DFT results

Mg4HgS5 (R3m) / r²SCAN / net magnetic moment μ 0.00 μB/atom
Ba2GaSe4 (P21/c) / HSE06 / formation enthalpy -1.63 eV per atom
Na2TeF6 (P-31m) / r²SCAN / convex hull distance ΔE_hull 64 meV/atom / cohesion energy 3.63 eV per atom / crystal density 3.69 g/cm3 / ΔEf with SOC -2.541 eV per atom
orthorhombic SrB4S7 (Pmn21, No. 31) / HSE06 / calculated band gap Eg 3.87 eV
Heusler SnCuNi2(111) surface, top layer a half layer of Cu, then Ni / r²SCAN / work function 4.41 eV
orthorhombic Cd4Te3S(010) surface (Pmm2, No. 25), top layer CdTe, then CdS, from the bulk band edges / HSE06 / surface electron affinity 4.46 eV
La2PdCu (P4/mmm) / HSE06 / DOS within ~0.2 eV of EF 0.666 states/eV per atom / Fermi-surface average of vF 5.509 10⁵ m/s
orthorhombic TiAg2K2Se4 (C222, No. 21) / r²SCAN / formation enthalpy -1.07 eV per atom
trigonal PdS2O6F2 (P-3, No. 147) / r2SCAN+rVV10 (remark: without LO-TO splitting) / highest-frequency Γ mode without LO–TO splitting 1219 cm-1
Ga5PAs4 (I-4m2), +1.6% biaxial strain in the (001) plane, other dimensions held / HSE06 / lowest zone-center optical phonon frequency (negative if imaginary) 65.43 cm-1
monoclinic ZnSb2F8 (C2/m, No. 12) / r2SCAN+rVV10 (remark: elastically unstable) / crystal density 4.93 g/cm3
tetragonal SnSe2 (I4/mcm, No. 140) / rVV10 / volume per atom 27.0 Å³ per atom [observed: SnSe2 (P-3m1): volume = 25.73 Å³/atom (diffraction)]
monoclinic Zn2HgSe3 (Cc, No. 9), thulium-on-mercury substitution (Tm_Hg) / HSE06 (remark: 4f levels left out) / (+/0) defect level above the top of the valence band 1.44 eV / donor ionization energy (+/0) 0.00 eV
orthorhombic ZnSiAsP (I212121, No. 24), p-type transport / r2SCAN + SOC / Seebeck coefficient α for a doping density of 1e+18/cm³ at 900 K 678 μV K⁻¹ / Seebeck coefficient α for a doping density of 1e+19/cm³ at 900 K 481 μV K⁻¹ / Seebeck coefficient α for a doping density of 1e+20/cm³ at 900 K 291 μV K⁻¹ / Seebeck coefficient α for a doping density of 1e+21/cm³ at 900 K 133 μV K⁻¹
Ca4Se3S (P2/c), at 300 K / r2SCAN+rVV10 / lattice thermal conductivity (κl) along [100] 9.2 W m⁻¹ K⁻¹ / κL,b 8.9 W m⁻¹ K⁻¹ / c-axis lattice thermal conductivity 9.5 W m⁻¹ K⁻¹
Ta5W2Mo2B2 (Cmmm), (111) surface / r²SCAN / surface energy 3.18 J m⁻²
Fm-3m MgO(100) on Pnma CuSbS2(001) / r2SCAN+rVV10 with HSE06 band edges / valence-band edge of MgO above that of CuSbS2 -1.51 eV / conduction-band edge of MgO above that of CuSbS2 3.54 eV
tetragonal CuIrMg4 (I422, No. 97), at 2.5 GPa / r2SCAN+SOC / DOS within ~0.2 eV of EF 0.203 states/eV per atom
vacancy-ordered double perovskite SnCs2Cl6 / AM05 / volume per atom 33.8 Å³ per atom [observed: volume = 30.97 Å³/atom (diffraction)]
tetragonal Eu4CmS5 (I4/mmm, No. 139) / r²SCAN / abs(m_spin) on Eu (SOC) 6.73 μ_B / size of the spin moment μS per curium atom with spin-orbit interaction included 6.51 μ_B / net spin moment with SOC 21.01 μB per formula unit
β-GaLiO2 / r2SCAN+rVV10 / volume per atom 10.6 Å³ per atom [observed: volume = 10.75 Å³/atom (diffraction)]
monoclinic Ga2Ag6Mg (C2/m, No. 12) / r²SCAN / first-neighbor distance r(Ag–Ga) 2.80 angstrom / first-neighbor distance r(Mg–Ag) 2.83 angstrom
film of PdHg(110) (P4/mmm) on Sb2Te2Se(0001) (R-3m) / r2SCAN+rVV10 / shortest interatomic distance across the interface 2.76 angstrom / interfacial dipole shift 0.32 eV
monoclinic MnS2 (P21/m, No. 11) / vdW-DF3-opt2 / formation enthalpy -0.66 eV per atom [observed: MnS2 (Pa-3): formation enthalpy = -223.9 kJ/mol, or -0.7735 eV/atom (298 K)]
Ga3InSe4, silicon-on-gallium substitution (Si_Ga) (site 1 of 3) in a sheet, 5.56% Si / r²SCAN / calculated maximum bandgap in the neighbourhood of the Fermi energy 1.940 eV / calculated gap between the highest occupied and lowest unoccupied levels 0.000 eV
monoclinic Fe4NiCuO8 (C2/m, No. 12) / r2SCAN+U shifted to the HSE06 gap / calculated absorption onset relative to the band gap 0.03 eV / absorption threshold for vertical transitions at α = 10 μm⁻¹ 2.72 eV / direct contribution to the absorption coefficient at 589 nm 0.00 per μm / ideal solar cell efficiency for a 0.5 μm thick absorber with direct absorption only 12.0 %
rhombohedral Bi3Rh4PS4 (R3, No. 146) / WC (remark: doubtful: it includes the strain energy of another functional's geometry) / mixing energy relative to RhBiS and RhPS in the P213 structure 70.34 meV/atom
monoclinic Pb6SSe5 (C2/m, No. 12), +1% biaxial strain in the (100) plane, other dimensions held / HISS / calculated Eg^dir 0.972 eV / E(ε) − E(0) 2.170 meV/atom / average in-plane stress (tensile positive) 1.190 GPa
vysotskite (PdS) (P42/m), S 2p core level, reference: 2H-TaS2, in space group 194 / r²SCAN / binding energy relative to the valence band maximum 161.32 eV / shift in binding energy 0.51 eV / initial-state CLS 0.69 eV / BE shift due to core-hole screening -0.18 eV
In0.4375Ga0.5625As0.1875Sb0.8125/In0.5625Ga0.4375As0.125Sb0.875 heterojunction grown on InAs0.375Sb0.625(001) / HSE06 + SOC (remark: a layer has next to no gap) / conduction-band edge of In0.5625Ga0.4375As0.125Sb0.875 above that of In0.4375Ga0.5625As0.1875Sb0.8125 0.046 eV / valence-band edge of In0.4375Ga0.5625As0.1875Sb0.8125 above that of In0.5625Ga0.4375As0.125Sb0.875 0.045 eV / calculated bandgap of In0.4375Ga0.5625As0.1875Sb0.8125 -0.063 eV / calculated bandgap of In0.5625Ga0.4375As0.125Sb0.875 0.028 eV
monoclinic IrSb2O5 (Cc, No. 9) / r2SCAN+rVV10 (remark: the magnetic order is undecided) / net magnetic moment μ 0.02 μB/atom
tetragonal BeZnGe2N4 (I-4, No. 82), at 600 K / r²SCAN / κ_lat 20 W m⁻¹ K⁻¹ / isotopically pure lattice thermal conductivity 22 W m⁻¹ K⁻¹ / κ_lat (grain size 100 nm) 11 W m⁻¹ K⁻¹ / phonon thermal diffusivity Dph 5.7 mm²/s / constant-volume volumetric heat capacity ρc_v 3.58 MJ/(m³ K) / heat-capacity-weighted anharmonic phonon linewidth as a percentage of frequency 0.97